DFT results

r²SCAN+U gives Fe(TeO3)F (space group P21/c) (at 300 K) a phonon frequency at 50% of cumulative κ_lat (grain size 100 nm) of 64 cm⁻¹ and a phonon frequency at 90% of cumulative κ_lat (grain size 100 nm) of 223 cm⁻¹.

r²SCAN+D3(BJ) gives La2Ag2O5(100) surface (space group C2/m) (18.4 Å film) a density of states N(E) averaged over approximately EF ± 0.2 eV of 0.271 states/eV per atom.

r²SCAN+rVV10 predicts that monolayer WSe2 on Sb(01-12) has a work of separation without relaxation of 0.342 J/m2, an interlayer spacing at the contact of 3.479 Å, a contact work function of 4.179 eV and a vacuum level shift on adding the 2D layer of 0.036 eV.

r2SCAN meta-GGA gives Ga2S3 (space group P21/c) an average Bader volume per Ga atom of 12.9 Å^3 and an average Bader volume per S atom of 30.4 Å^3.

PET-OMat-S (machine-learned potential) gives Fe2Zn3 (space group P-3m1) a mean atomic volume of 14.9 A^3/atom.

HSE06 hybrid DFT gives a substitutional C impurity at the O site in aluminum-magnesium-oxygen glass (28.6 at.% Al, 14.3 at.% Mg and 57.1 at.% O) (remark: this method missed its lab check; a learned potential made the glass; often inside a band) a standard deviation over sites of the vertical charge transition level above the VBM, charge -1 to -2 of 0.42 eV.

Experiment gives LuF3 (Pnma) an electronic permittivity of 2.529 (along a, 295 K, polarized infrared reflectance) and a refractive index of 1.525 (at 589 nm, only one index listed). DFT (PBEsol) gives LuF3 (space group Pm-3m) a lowest optical-branch frequency at the BZ center (negative for an imaginary mode) of 94.95 cm⁻¹, an ε∞ (isotropic average) of 2.031, a mean long-wavelength refractive index of 1.425 and a double refraction (ne − no) of 0.000.

HSE06 hybrid DFT predicts that Na2AuAs (space group Cmcm) (remark: doubtful: it includes the strain energy of another functional's geometry) has an enthalpy of formation of -0.54 eV/atom.

r2SCAN meta-GGA gives a substitutional Ba impurity at the Ca site in SrCaInN (space group Cmcm) (1 in 8) a density of states N(E) averaged over approximately EF ± 0.4 eV of 0.326 states/eV per atom.

HSE06+D3 gives In3GaTe2Se2 (space group R3m) a calculated lowest direct bandgap of 0.627 eV.

HSE06 hybrid DFT gives Co2WSi3 (space group P-4m2) (+0.8% biaxial strain in the (001) plane) a calculated lowest direct bandgap of 0.982 eV, a strain energy per atom of 1.976 meV atom⁻¹ and a mean biaxial stress (tension positive) of 3.137 GPa.

r²SCAN+rVV10 gives WMo3Se4S4 (space group P3m1) (at 300 K) a median heat-carrier speed in the most thermally conductive direction of 2.8 km/s and a median lifetime of phonons carrying heat along the best-conducting direction of 34 ps.

r2SCAN meta-GGA predicts that BaPd2Sn5 (space group Immm) has a number of electrons in occupied 5p states per Ba atom of 6.0, an occupied Ba 5p band center relative to the Fermi level of -14.37 eV, a number of electrons in occupied 4d states per Pd atom of 9.4, an occupied Pd 4d band center relative to the Fermi level of -3.60 eV, a number of electrons in occupied 5s states per Sn atom of 1.6 and an occupied Sn 5s band center relative to the Fermi level of -7.10 eV.

r²SCAN+U+rVV10 predicts that KCuMnBr5 (space group C2/c) has a mean atomic volume of 29.0 A^3/atom.

r2SCAN meta-GGA predicts that HfMnSi (space group P-62m) has a ħω_p of 2.16 eV, an RMS Fermi velocity of 2.82 ×10⁵ m/s, a ρ0λ product of 34.3 ×10⁻¹⁶ Ω m², a lowest plasma frequency ωp of 1.54 eV, an ωp,max of 3.04 eV and a product of resistivity and electron mean free path along the most favourable axis of 18.6 ×10⁻¹⁶ Ω m².

AM05 gives Hf4Au4InGa3 (space group P-43m) (at 3 GPa) a calculated lowest direct bandgap of 0.512 eV.

r2SCAN meta-GGA predicts that W2RuB2 (space group Pnnm) has a ρλ along the worst axis of 20.9 ×10⁻¹⁶ Ω m².

r²SCAN+U predicts that Rb13Fe17O32 (space group I-4) has a density of 4.11 g/cm3 and a formation energy with respect to competing phases of 50 meV atom⁻¹.

r2SCAN meta-GGA predicts that MnAuSb2 (space group Pm) has a number of electrons in occupied 5p states per Sb atom of 3.6 and an occupied Sb 5p band center relative to the Fermi level of -3.30 eV.

r2SCAN meta-GGA gives Ba5Nb5O14 (space group P2/m) a g(EF) of 0.26 per eV per atom.

r²SCAN + spin-orbit coupling predicts that electrons in Cu2O (space group Cmcm) (remark: The undoped crystal's own electrons and holes change the coefficient by 10 μV/K or more up to 10¹⁸ per cm³ at 600 K and up to 10¹⁹ at 900 K, and the second set's often at heavier doping and lower temperature too. Those values hang on the gap, and on giving electrons and holes the same relaxation time. r2SCAN usually makes a gap too narrow. HSE06 gives these bands a gap of 1.89 eV) has a Seebeck coefficient at 600 K and a carrier concentration of 1e+18 cm⁻³ of -535 μV/K, a Seebeck coefficient at 600 K and a carrier concentration of 1e+19 cm⁻³ of -429 μV/K, a Seebeck coefficient at 600 K and a carrier concentration of 1e+20 cm⁻³ of -234 μV/K and a Seebeck coefficient at 600 K and a carrier concentration of 1e+21 cm⁻³ of -70 μV/K.

r2SCAN meta-GGA predicts that PrCd2 (space group P6/mmm) has a ρλ along the worst axis of 16.5 ×10⁻¹⁶ Ω m².

r²SCAN+rVV10 predicts that C7H6K3N3O4PbS3 (space group P21/m) has an average Bader volume per K atom of 20.4 Å^3, an average Bader volume per Pb atom of 23.5 Å^3, an average Bader volume per C atom of 9.3 Å^3, an average Bader volume per O atom of 16.2 Å^3, an average Bader volume per N atom of 21.3 Å^3 and an average Bader volume per H atom of 7.0 Å^3.

r2SCAN meta-GGA predicts that Ba2SrNb5O15 (space group P4/mbm) has a g(EF) of 0.11 per eV per atom.

r²SCAN+rVV10 gives LaGdH2I4 (space group P-6m2) an electron effective mass for density of states calculations of 31 m_e, an effective density of states in the conduction band at 300 K of 4.4e+21 cm⁻³, an energy offset of the next same-spin conduction band of 0.00 eV, an effective hole mass of 2.4 m_e, a hole density-of-states effective mass of 5.3 m_e and an effective valence band density of states (300 K) of 3.1e+20 cm⁻³.

r2SCAN meta-GGA gives MoPt2-type VNi2 (+3.6% biaxial strain in the (001) plane) a longest Ni–neighbour distance in the first coordination sphere of 2.593 Å and a strain along the (001) plane normal of -2.332 %.

r2SCAN meta-GGA gives NaCaSiO3(OH) (space group P21) a vibrational frequency with the highest IR intensity of 2546 cm⁻¹, a maximum IR mode intensity of 2479 km/mol, a sum of IR intensities of 7353 km/mol and a maximum polar LO phonon wavenumber of 2647 cm⁻¹.

r²SCAN + spin-orbit coupling predicts that electrons in CuCd2GaTe4 (space group I-42m) (remark: The undoped crystal's own electrons and holes change the coefficient by 10 μV/K or more up to 10¹⁸ per cm³ at 900 K, and the second set's often at heavier doping and lower temperature too. Those values hang on the gap, and on giving electrons and holes the same relaxation time. r2SCAN usually makes a gap too narrow. HSE06 gives these bands a gap of 1.09 eV) has a Seebeck coefficient at 300 K and a carrier concentration of 1e+18 cm⁻³ of -182 μV/K, a Seebeck coefficient at 300 K and a carrier concentration of 1e+19 cm⁻³ of -68 μV/K and a Seebeck coefficient at 300 K and a carrier concentration of 1e+20 cm⁻³ of -57 μV/K.

r2SCAN meta-GGA predicts that FeSi2 (space group P4/mmm) (remark: without LO-TO splitting) has an ω_max(Γ) of 559 cm⁻¹.

r²SCAN+rVV10 predicts that SnS (space group P212121) has a 1D u_rms(Sn) at 298 K of 0.134 Å and a 1D u_rms(S) at 298 K of 0.128 Å.

HSE06 hybrid DFT predicts that SrGeIrO6 (space group P312) has a calculated smallest valence-to-conduction band separation at the same k-point of 1.85 eV.

r²SCAN with hybrid band edges gives Sc0.6Ga0.4O1.5 on 4H-SiC (remark: a learned potential made the glass; this method failed a lab check: barrier for electrons) a conduction band offset (barrier for electrons) of 0.122 eV.